First-principles data

## ordered In0.5Ga0.5N (R3m), under uniaxial strain of +1% in the [0001] direction
HSE06 results
calculated Eg (direct): 1.243 eV
experiment: In0.5Ga0.5N (alloy, wurtzite, P63mc): band gap 1.75 eV (film, 295 K, optical absorption)

## TiTaCN (P4/mmm)
PET-OMAD-S (machine-learned potential) results
lowest zone-centre optic mode frequency (negative when imaginary): 191.5 1/cm

## NiAl2 (P-3m1)
MEAM (force field) results
lowest zone-centre optic mode frequency (negative when imaginary): 205.2 1/cm

## RbNH2SO3 (Cm)
r²SCAN, static, by perturbation theory results
static Kurtz–Perry effective NLO coefficient dKP: 0.70 pm/V
max. static d_eff (all polarizations parallel): 1.17 pm/V

## LaSbO2I2 (Cm)
r²SCAN+rVV10 results
net magnetization: 0.00 μ_B/atom

## Ni2AgIn (Fm-3m)
PBEsol results
volume: 14.0 A^3/atom

## lithium fluoride (Amm2)
r²SCAN+rVV10 results
net magnetization: 0.00 μ_B/atom

## Ca2PtI2 (R-3m)
r2SCAN results
volume: 34.3 A^3/atom

## Li4Sn3Se5 (R-3m)
HSEsol results
calculated minimum vertical gap between the valence and conduction bands: 0.52 eV
mass density: 4.87 g/cm^3
decomposition energy (negative if stable): 44 meV per atom

## double perovskite LiLa2SbO6
r2SCAN results
low-frequency dielectric constant: 21.4

## Ta3Ni5Si (P63/mcm)
r2SCAN results
mass density: 12.51 g/cm^3
decomposition energy (negative if stable): 51 meV per atom
E_coh: 6.17 eV/atom
electronic DOS g(EF): 0.76 per eV per atom

## chromium dioxide (Pbcn)
r2SCAN results
maximum local magnetic moment: 1.87 μ_B
μ0M: 0.84 T
unsigned degree of spin polarisation at EF: 100 %
energy by which FM order is favored over the best competing order: 62 meV per magnetic atom
experiment: CrO2 (P42/mnm): saturation magnetisation 0.643 T

## GaAl2AsSb2 (Cm)
PBEsol results
hole effective mass mh* harmonically averaged over directions: 0.142 mₑ
Voigt–Reuss–Hill shear modulus: 32.54 GPa
polycrystalline Young's modulus (Hill): 82.33 GPa
Hill-averaged Poisson ratio: 0.265
empirical Vickers hardness estimate: 4.914 GPa

## Li3Pd2ZnGe2 (P-4m2)
r²SCAN, for the best-conducting or the mean polarisation results
remark: above a zero of ε1 at 2.25 eV that is too damped to count
energy of the lowest-lying plasmon mode for the most conducting or the mean polarization: 14.10 eV

## BaRhP (P213)
PBEsol, Reuss's bound at 300 K results
PBEsol-calculated K_Reuss at room temperature: 88.2 GPa

## CsAgICl (Cmc21)
r²SCAN+rVV10 results
volume: 34.4 A^3/atom

## RuIrCuAg (P4mm)
PBEsol results
mean density of states in a window of roughly ±0.2 eV centred on EF: 0.613 states/eV per atom
Voigt–Reuss–Hill shear modulus: 105.6 GPa
polycrystalline Young's modulus (Hill): 272.2 GPa
elastic tensor component C11: 415.5 GPa
elastic tensor component C12: 110.5 GPa
elastic tensor component C13: 164.2 GPa

## AsHBr2 (P21)
HSE06 results
calculated bandgap energy: 3.58 eV

## CdInGaTe4 (I-4)
r2SCAN results
net magnetization: 0.00 μ_B/atom

## MgIr3Pt2Zn4 (P4/mmm)
r2SCAN results
volume: 14.0 A^3/atom

## double perovskite Ba2DySbO6
r2SCAN results
mass density: 7.24 g/cm^3
decomposition energy (negative if stable): -110 meV per atom
experiment: density 7.259 g/cm³ (cubic)

## ZrFe2Si2 (I4/mmm), spin-paired calculation
r2SCAN results
mass density: 6.34 g/cm^3
E_coh: 5.35 eV/atom
electronic DOS g(EF): 0.516 per eV per atom

## Ba3Pb5S8 (R3m)
r2SCAN results
ΔHf: -1.31 eV/atom

## Ga2Sb2Te5 (R3m)
r²SCAN+rVV10 results
ΔHf: -0.25 eV/atom